In experiments on unstrained MgO (Fm-3m), the band gap is 7.8 eV. Within GW (G₀W₀@PBEsol), MgO [P42/mnm] (-2% uniaxial strain along [001]) is found to have a theoretical lowest direct band-gap energy E_dir of 5.725 eV.

HgTi2Si2N5 [R-3m, no. 166] was studied in r2SCAN+rVV10, where its ΔHf equals -1.4 eV atom⁻¹.

In2IBr [Amm2, no. 38] was studied in HSE, where its theoretical electronic band gap equals 1.2 eV.

In experiments on MgNb2O6 (Pbcn), the highest zone-centre phonon is 906.8 cm⁻¹ (powder, doped, Raman). magnesium niobate [R3, no. 146] was studied in r²SCAN, where its ω_max(Γ) without LO-TO splitting equals 907 1/cm, its phonon frequency ω of the strongest Raman-active mode with 120 < ω < 400 cm⁻¹ equals 177 1/cm, its dS/dΩ of the strongest Raman line within 120–400 cm⁻¹ equals 825.9 10⁻⁹ per cm and steradian, its combined scattering efficiency of all Raman peaks from 120 to 400 cm⁻¹ (longitudinal optical phonons omitted) equals 3132.6 10⁻⁹ per cm and steradian and its fraction of the full spectrum's integrated Raman intensity due to the strongest line from 120 to 400 cm⁻¹ equals 16 %.

LiYVO4 [P4/nmm, no. 129] was studied in r2SCAN+U, where its theoretical electronic band gap equals 1.1 eV.

PtGaGe [F-43m, no. 216] was studied in PBEsol with the coupling to phonons, where its Sommerfeld coefficient equals 3.58 mJ/(mol K²).

GaB2N2P [I-4m2, no. 119] (ε_biax = +2.4% in the (001) plane) was studied in GGA-PBEsol, where its directionally averaged hole effective mass (harmonic mean) equals 0.350 m0, its G_VRH equals 151.5 GPa, its VRH Young's modulus equals 358.5 GPa, its elastic stiffness c11 equals 397.4 GPa and its elastic stiffness c12 equals 29.07 GPa.

Within GGA-PBEsol, La9Sn3C2 [P-3m1] is found to have an atomic volume of 28 Å³ per atom.

Experiment gives NiSi2 (Fm-3m) at ambient pressure a plasma energy of 4.6 eV. Within GGA-PBEsol, NiSi2 [Fm-3m] (at 4 GPa) is found to have a density of states N(E) averaged over approximately EF ± 0.2 eV of 0.291 states/eV per atom, a mean Fermi speed of 6.422 10⁵ m/s, a Drude plasma energy ħω_p averaged over directions of 5.420 eV and a mean ρ0 × λ over crystal directions of 13.20 10⁻¹⁶ Ω m².

Within GGA-PBE, As_Se in BiCuSeO [P4/nmm, no. 129] (1-in-8 replacement) is found to have a unit cell dimension a of 3.952 Å, a c of 9.154 Å, an average nearest-neighbor distance at the 4-coordinate dopant site of 2.460 Å and a relative change in volume per atom of 0.407 %.

Within PBE+D3, zincblende SnSi (ε_biax = -4.5% in the (111) plane) is found to have an elastic strain energy of 51.81 meV per atom and a mean in-plane stress (negative in compression) of -7.095 GPa.

Within HSE, BiMg2InO6 [R3, no. 146] is found to have a ΔHf of -1.8 eV atom⁻¹.

LiBeSb [P4/nmm, no. 129] was studied in PET-OMAD-S (machine-learned potential), where its elastic stiffness c44 equals 22.99 GPa, its νH equals 0.283, its isotropic aggregate VP equals 4.050 km/s, its vt (polycrystal) equals 2.229 km/s and its θD from the mean sound velocity equals 285.3 K.

Within PET-OMAD-S (machine-learned potential), LiGaSe2 [I-42d] is found to have a G_VRH of 16.44 GPa, a VRH Young's modulus of 43.02 GPa, an elastic stiffness c11 of 52.06 GPa, an elastic stiffness c12 of 24.48 GPa, an elastic stiffness c13 of 33.15 GPa and an elastic stiffness c33 of 52.29 GPa.

BaFe3O6 [C2/m, no. 12] was studied in r²SCAN, where its ΔHf equals -1.9 eV atom⁻¹.

3C-silicon carbide (under uniaxial strain of +2% in the [110] direction) was studied in Vashishta (force field), where its elastic strain energy equals 4.153 meV per atom and its uniaxial normal stress (compression negative) equals 6.359 GPa.

ZrV2H5 [R3, no. 146] was studied in r²SCAN, where its theoretical density equals 5.42 g cm⁻³, its energy above the convex hull of competing phases equals 59 meV per atom, its cohesive energy per atom equals 3.68 eV atom⁻¹ and its electronic density of states at the Fermi level N(EF) equals 0.42 per eV per atom.

Within VASP (RPBE), the Ru(0001)-supported Rh3Ag overlayer (strain −2%) is found to have an εd − EF of -1.75 eV, a minimum energy change for swapping with a second-layer atom of 0.51 eV, an OH scaling-relation residual of 0.05 eV and an oxygen reduction reaction (ORR) overpotential of 1.15 V.

In2ZrF6 [P42/m, no. 84] was studied in GGA-PBE, where its net magnetic moment μ equals 0.0 Bohr magnetons per atom.

In3ClBr2 [P-6m2, no. 187] was studied in r²SCAN, where its directionally averaged hole effective mass (harmonic mean) equals 0.296 m0.

Within GGA-PBEsol, ZnOsO4 [P2/c] is found to have a theoretical electronic band gap of 0.0 eV.

BaSrPt [F-43m, no. 216] was studied in r²SCAN, where its net magnetic moment μ equals 0.0 Bohr magnetons per atom.

When Li2S (Fm-3m) is measured, the bulk modulus is 41 GPa. Within r²SCAN, antifluorite lithium sulphide [Fm-3m, no. 225] is found to have a K0 of 42 GPa.

CdIn2Se4 [I-42m] was studied in r2SCAN+rVV10, where its hole effective mass in the heaviest direction equals 0.83 m0, its splitting between the top two valence bands at the VBM equals 0.00 eV, its smallest splitting between the lowest and next conduction bands near the conduction band minimum equals 1.73 eV, its minimum splitting between the top two valence bands near the VBM equals 0.00 eV, its abs(Ec↑ − Ec↓) equals 0.00 eV and its splitting between the spin-up and spin-down valence band maxima equals 0.00 eV.

Hf5Ni5Al3Sb2 [C2, no. 5] was studied in r²SCAN, where its transport spin polarization (negative if minority spins dominate) equals 0.0 %, its ħω_p (minimum over directions) equals 1.05 eV, its ωp (maximum over directions) equals 1.27 eV, its product of bulk resistivity and electron mean free path equals 38.3 10⁻¹⁶ Ω m², its (ρλ)_min (best transport axis) equals 34.5 10⁻¹⁶ Ω m² and its ρλ figure of merit along the least favorable axis equals 46.1 10⁻¹⁶ Ω m².

RhAl3 [Pm-3m, no. 221] was studied in WC, where its density of states N(E) averaged over approximately EF ± 0.2 eV equals 0.315 states/eV per atom.

Within r2SCAN+U, RbCrHfF7 [Cmcm] is found to have an atomic volume of 15 Å³ per atom.

Mg2ZnO3 [I4/mmm, no. 139] was studied in GGA-PBEsol, where its unit cell dimension a equals 2.997 Å, its c equals 12.68 Å, its theoretical density equals 4.725 g cm⁻³, its mean nearest-neighbour distance equals 2.106 Å, its min. O–1NN distance equals 2.099 Å and its d_max from O to its first coordination shell equals 2.131 Å.

Within r²SCAN, KTaS2 [R-3m, no. 166] is found to have a net magnetic moment μ of 0.0 Bohr magnetons per atom.

Cd5Zr2S4Cl10 [P2, no. 3] was studied in HSE06+D3, where its theoretical direct band gap equals 2.72 eV, its theoretical density equals 3.74 g cm⁻³ and its energy above the convex hull of competing phases equals 20 meV per atom.

Within GGA-PBE, Rb2PtO2 [Immm, no. 71] is found to have a net magnetic moment μ of 0.0 Bohr magnetons per atom.

TiPd2 [I4/mmm] was studied in PET-OMAD-S (machine-learned potential), where its atomic volume equals 15 Å³ per atom.